GaCl [C2/m, #12] by M08-SO -> computed lowest direct band-gap energy E<sub>dir</sub> 2.518 eV
SrPt<sub>6</sub>Ga<sub>12</sub> [R-3m, #166] by r²SCAN -> real relative permittivity (n² − k²) at 633 nm 2.4, imaginary relative permittivity (2nk) at 633 nm 31
ZnSe (100) [F-43m] on a Sr<sub>3</sub>Sn<sub>2</sub>O<sub>7</sub> (100) [Cmcm] substrate by r2SCAN+rVV10 -> ideal work of separation (W<sub>sep</sub>) 1.00 J m-2, minimum interfacial distance 1.93 angstrom, interfacial dipole shift 2.40 eV
VNiSi [Pnma, #62] by r²SCAN -> net magnetization 0.00 μ_B/atom
pyrochlore Lu<sub>2</sub>V<sub>2</sub>O<sub>7</sub> by HSE -> maximum atomic magnetic moment μ<sub>max</sub> 0.82 μ_B, saturation magnetization 0.19 T, energy by which FM order is favored over the best competing order 5 meV per magnetic atom [measured: ordered moment 0.97 μB (powder, for V, 5 K, SQUID saturation moment per V), saturation moment per atom 0.169 μB (pyrochlore, 4.2 K)]
Sn<sub>3</sub>Se<sub>4</sub> [Pbam, #55], with the lattice vectors of Pb<sub>3</sub>Se<sub>4</sub> by PET-MAD-S 1.6 (machine-learned potential) (remark: without LO-TO splitting) -> maximum zone-center phonon frequency (no LO-TO splitting) 210 1/cm
La3AgSiS7 [P63], (11-20) surface, ending in La over S, La and 2 S, from the bulk band edges by r²SCAN -> E<sub>vac</sub> − E<sub>CBM</sub> 2.18 eV
SiC [P3m1, #156], shear strain of +2.25% between the [11-20] and [0001] directions by r²SCAN -> harmonic average of the effective mass of holes over crystal directions 0.585 m_0, median of the optical transition energies 7.995 eV, E(ε) − E(0) 2.844 meV atom⁻¹, shear stress 3.921 GPa [measured: unstrained SiC (phase not stated): hole mass 1 m_e (mean value)]
Ti<sub>2</sub>CrPd<sub>9</sub> [P4/mmm, #123] by r²SCAN -> average Bader volume of Ti 9.5 Å³, average Bader volume of Cr 11.2 Å³, average Bader volume of Pd 16.4 Å³
Sc6RhAl2 [P-62m] by r²SCAN -> ΔH<sub>f</sub> -0.46 eV/atom
BiTa(P<sub>2</sub>O<sub>7</sub>)<sub>2</sub> [P2<sub>1</sub>/c, #14] by r²SCAN -> first-neighbor distance r(P–O) 1.48 angstrom, first-neighbor distance r(Ta–O) 1.93 angstrom, first-neighbor distance r(Bi–O) 2.31 angstrom
Ni<sub>8</sub>P [I4/mmm, #139] by r²SCAN -> ΔH<sub>f</sub> -0.10 eV/atom
KYSiS4 [P21], at 600 K by r²SCAN -> median group velocity v<sub>g</sub> of the heat carriers in the direction of maximum thermal conductivity 1.9 km/s, median τ of heat-carrying phonons along the κ<sub>max</sub> direction 2.3 ps
Al<sub>3</sub>PSb<sub>2</sub> [P3m1, #156], with the lattice vectors of Ga<sub>3</sub>PSb<sub>2</sub> by PET-OMat-S (machine-learned potential) -> lowest zone-center optical phonon frequency (negative if imaginary) 43.98 1/cm
ScZr<sub>2</sub>Mn [I4/mmm, #139] by r²SCAN -> g(E<sub>F</sub>) 1.05 per eV per atom
In2AlNP2 [P3m1] by r²SCAN -> lowest zone-center optical phonon frequency (negative if imaginary) 49.29 1/cm